Simulation summary

r²SCAN gives GaAlBAs2P (P21, monoclinic) a mean atomic volume of 18.8 A^3/atom.

r²SCAN gives La3Au2Si3 (Cmcm, orthorhombic) a mean atomic volume of 24.2 A^3/atom.

r²SCAN predicts that SmRu4Sn6 (I-42m) has a mean atomic volume of 21.1 A^3/atom.

GGA-PBEsol gives TaMo4N5 (Amm2) a mean atomic volume of 10.0 A^3/atom.

r²SCAN predicts that VFe4AlSi2 (R-3m) (R-3m order with 50% unlike pairs) has a mean atomic volume of 10.7 A^3/atom.

r²SCAN predicts that Sc3SiTe2 (C2/m, monoclinic) has a mean atomic volume of 23.9 A^3/atom.

r2SCAN+U predicts that AlCrO3 (R-3, rhombohedral) has a mean atomic volume of 9.1 A^3/atom.

r2SCAN+SOC gives Ag2CdSiS3Te (Cm) a mean atomic volume of 24.2 A^3/atom.

r2SCAN+rVV10 predicts that GeC (P-3) has a mean atomic volume of 16.6 A^3/atom.

GGA-PBEsol gives NiGa (P213) a mean atomic volume of 12.2 A^3/atom. Measurements on NiGa (Pm-3m) find a volume of 12.02 Å³/atom (diffraction).

HSE gives TaCo2Ru (P4/mmm, tetragonal) a mean atomic volume of 12.5 A^3/atom.

r2SCAN+rVV10 predicts that RbUOS2 (P21/m, monoclinic) has a mean atomic volume of 26.5 A^3/atom.

CHGNet 0.3.0 (machine-learned potential) gives HfNbF6 (Fm-3m, cubic) ((111) biaxial strain, ε = -0.5%) a mean atomic volume of 19.1 A^3/atom.

r²SCAN predicts that BaPd2SnS4 (C2) has a mean atomic volume of 23.0 A^3/atom.

r2SCAN+U gives Ba2NpMoO6 (I4/m, tetragonal) a mean atomic volume of 15.2 A^3/atom.

r2SCAN+rVV10 gives the random-alloy phase of InxAl1−xP (x = 0.246) (F-43m, cubic) a mean atomic volume of 21.6 A^3/atom.

MEAM (force field) gives MnCoFe2 (P4/mmm) (+1.5% uniaxial strain along [001]) a mean atomic volume of 11.8 A^3/atom.

optB86b-vdW gives Ni5GaAs (P4/mmm, tetragonal) a mean atomic volume of 12.1 A^3/atom.

r²SCAN predicts that VPd12Al3 (P4/mmm, tetragonal) has a mean atomic volume of 14.5 A^3/atom.

HISS gives MgRuNiAl (F-43m, cubic) a mean atomic volume of 12.9 A^3/atom.

GGA-PBEsol gives Ta (Im-3m) a mean atomic volume of 17.7 A^3/atom. Measurements on it find a volume of 18.06 Å³/atom (diffraction).

r²SCAN predicts that Sc2Ge (P4/nmm) has a mean atomic volume of 20.6 A^3/atom.

HSE03+SOC predicts that TiAgZnAl (F-43m, cubic) has a mean atomic volume of 15.9 A^3/atom.

GGA-PBEsol gives Sc2PSe (Pmmn) a mean atomic volume of 18.9 A^3/atom.